Simulation summary

W2Li2O7 (P-1, triclinic)
functional: r2SCAN
gap slope with pressure: -17.3 meV/GPa
computed gap slope with log volume: 1.07 eV
computed least direct gap slope with log volume: 0.94 eV
hydrostatic bulk modulus: 61.8 GPa

proustite (Ag3AsS3)
functional: r2SCAN + spin-orbit coupling
undoped Seebeck coefficient with scattering by density of states (900 K): 537 μV/K

β-Tm2Si2O7
functional: r2SCAN
rms displacement along one axis at 298 K (Tm): 0.065 Å
rms displacement along one axis at 298 K (Si): 0.062 Å
rms displacement along one axis at 298 K (O): 0.087 Å

OsO4 (I-42m, tetragonal), under an applied pressure of 4 GPa
functional: rVV10
lowest optical phonon at the zone centre (negative if imaginary): 154.3 cm⁻¹

BaK4Ge3O9 (C2, monoclinic)
functional: r2SCAN
field gradient Vzz (Ba): -10.4 ×10²¹ V/m²
field gradient's asymmetry (Ba): 0.19
quadrupole coupling size (Ba): 59.4 MHz
highest NQR line (Ba): 29.8 MHz

stannite ZnCu2SiS4
functional: PBEsol
lowest optical phonon at the zone centre (negative if imaginary): 82.31 cm⁻¹

CaSnTeO6 (P-31c), (10-10) surface, ending in Sn (out of SnTe) over 2 O, 2 O, Te (out of SnTe) and 2 O, from the bulk band edges
functional: HSE06
surface electron affinity: 1.68 eV

ordered ZnSe0.875S0.125 (F-43m, cubic), n-type carriers
functional: HSE06 + spin-orbit coupling
highest power factor over relaxation time (300 K): 1.5 ×10¹⁰ W/(m K² s)
highest power factor over relaxation time (600 K): 4.2 ×10¹⁰ W/(m K² s)
highest power factor over relaxation time (900 K): 7.5 ×10¹⁰ W/(m K² s)

RbTl2PbBr5 (Immm)
functional: r2SCAN+rVV10
distance to the next valence band: 0.88 eV

W2HfO8 (P-3m1, trigonal), p-type carriers
functional: r2SCAN + spin-orbit coupling
Seebeck coefficient at 600 K (doping 1e+18 per cm³): 846 μV/K
Seebeck coefficient at 600 K (doping 1e+19 per cm³): 648 μV/K
Seebeck coefficient at 600 K (doping 1e+20 per cm³): 450 μV/K
Seebeck coefficient at 600 K (doping 1e+21 per cm³): 253 μV/K

ThNiSn (F-43m)
functional: r2SCAN
remark: signs depend on the cell's orientation
piezoelectric strain coefficient (d14): 18.2 pC/N

YSc2N3 (P-3m1)
functional: HSE06
net moment: 0.00 μB per atom

Cu9Ca2Sr (R-3m, rhombohedral), -1% (0001) biaxial strain
functional: r2SCAN
strain normal to the (0001) plane: 0.865 %

ML germanium monosulfide contacted by gold(110)
functional: r2SCAN+rVV10
unrelaxed work of separation: 1.061 J/m²
spacing: 2.349 Å
work function of the contact: 5.065 eV
change of vacuum level on adding the sheet: -0.725 eV

Cu2AgSbTe4 (I-42m, tetragonal), under an applied pressure of 2 GPa
functional: PET-OMat-S (machine-learned potential)
remark: without LO-TO splitting
top optical phonon: 183 cm⁻¹

CuPd2Sn (Fm-3m), on the lattice of HfPd2Sn
functional: PBEsol
lowest optical phonon at the zone centre (negative if imaginary): 69.44 cm⁻¹

SnZrS3 (Pnma, orthorhombic)
functional: rev-vdW-DF2
lattice constant a: 9.251 Å
lattice constant b: 3.730 Å
lattice constant c: 13.782 Å
lab value: a = 9.188, b = 3.717, c = 13.839 Å (diffraction, on the paper's own axes)

AlTa2HfC2 (P6_3/mmc, hexagonal)
functional: r2SCAN
density: 11.94 g/cm³
energy above competing phases: 2 meV/atom
cohesive energy: 7.62 eV/atom
states at Fermi level: 0.25 per eV per atom

Ga9Co13 (C2/m, monoclinic)
functional: r2SCAN
resistivity times mean free path along worst axis: 21.1 ×10⁻¹⁶ Ω m²
spin polarisation of current: 90 %

Mg3Ag2Cl8 (C2/m, monoclinic)
functional: r2SCAN
energy above hull: 15 meV/atom
cohesive energy: 3.32 eV/atom
density: 3.16 g/cm³

Bi2TbLi3 (P-3m1, trigonal)
functional: r2SCAN
absorption of a small sphere in water (400 to 700 nm): 11 μm²/μm³
absorption of a small sphere in water (700 to 1350 nm): 1.8 μm²/μm³

Ti3MnIr4 (P4/mmm)
functional: r2SCAN
computed band gap: 0.00 eV

Mo2Cs3O6F3 (P6_3/mmc, hexagonal)
functional: r2SCAN
nearest neighbours (Mo–O): 1.74 Å
nearest neighbours (Mo–F): 2.19 Å
nearest neighbours (Cs–O): 3.15 Å

Ta3TiS6 (P6_322, hexagonal)
functional: r2SCAN
net moment: 0.10 μB per atom